| Compound | Space group | Case | Functional | Remark | Result | observed |
|---|---|---|---|---|---|---|
| PtS2Cl6 | P-1 | at 2 GPa | r2SCAN+D3(BJ) | doubtful | hole mass (harmonic mean over directions) 2.171 m_e | - |
| Cs2Pd(NO2)2Cl2 | P-1 | - | r²SCAN | - | electron density of states mass 3.3 m_e; effective density of conduction states at 300 K 1.5e+20 per cm³; distance to the next conduction band 0.21 eV; hole mass 20 m_e; hole density of states mass 17 m_e; effective density of valence states at 300 K 1.8e+21 per cm³ | - |
| CuSO4 | I-4 | - | revTPSS | doubtful: it includes the strain energy of another functional's geometry | formation energy -0.97 eV per atom | CuSO4 (chalcocyanite, Pnma): formation enthalpy = -184.36 kcal/mol |
| Mg14NiVO16 | P4/mmm | - | r2SCAN+U | - | mean Bader basin volume (Mg) 4.5 Å³; mean Bader basin volume (Ni) 8.7 Å³; mean Bader basin volume (V) 9.3 Å³; mean Bader basin volume (O) 13.7 Å³ | - |
| CoPdP2O7 | C2 | - | r2SCAN+U | - | energy above hull 60 meV/atom; density 4.43 g/cm³ | - |
| TaPd3 on a Ge (111) substrate | - | - | r2SCAN with HSE06 band edges | this method failed its lab check | electron barrier 0.65 eV; hole barrier 0.01 eV | - |
| Ti2Pt2NiCuAl2 | P-4m2 | - | LDA | - | volume 13.6 Å³ per atom | - |
| sapphire (Al2O3) | - | oxygen–fluorine complex (O_i–F_O) | PBE0 | F_O–O_i(-1) has rearranged away from the named sites | binding energy (positive if they attract) (F_O(+1) + O_i(-2) → F_O–O_i(-1)) 3.65 eV | - |
| Zn4P6ON12 | I-43m | nitrogen vacancy (V_N) | DD-RSH-CAM | further charges may be stable | transition level above valence band (+1/-1) 3.71 eV; transition level below conduction band (+1/-1) 1.99 eV; transition level above valence band (-1/-2) 5.57 eV; transition level below conduction band (-1/-2) 0.12 eV; transition level above valence band (-2/-3) 5.67 eV; transition level below conduction band (-2/-3) 0.02 eV | - |
| Mn5Al8 | I-43m | - | r²SCAN | - | shear modulus 71.8 GPa; Young's modulus 175 GPa; Poisson ratio 0.22; density 4.41 g/cm³; hydrostatic bulk modulus 105 GPa; universal anisotropy index 0.01 | - |
| VOF2 | C2 | - | r2SCAN+U shifted to the HSE06 gap | - | refractive index at long wavelengths 1.83; electronic permittivity 3.35; refractive index at 589 nm 1.88; birefringence at long wavelengths 0.289; birefringence at 589 nm 0.331; Abbe number 20 | - |
| RbCuHfS3 | Cmcm | - | r²SCAN | - | formation energy -1.48 eV per atom | - |
| AlSeCl7 | P1 | at 2 GPa | r2SCAN+D3(BJ) | - | volume 24.0 Å³ per atom | AlSeCl7 (P1) at ambient pressure: volume = 28.02 Å³/atom (diffraction) |
| BaYGaS4 | P2_1/m | conduction electrons | HSE06 + SOC | - | Seebeck coefficient at 300 K (doping 1e+18 per cm³) -431 μV/K; Seebeck coefficient at 300 K (doping 1e+19 per cm³) -238 μV/K; Seebeck coefficient at 300 K (doping 1e+20 per cm³) -82 μV/K | - |
| K2BiNbO6 | Pmc2_1 | - | r²SCAN | - | net magnetic moment 0.00 μB per atom | - |
| CuAg3 | Pm-3m | - | rMS-RPBEl | doubtful | mean Fermi velocity 9.892 10⁵ m/s | - |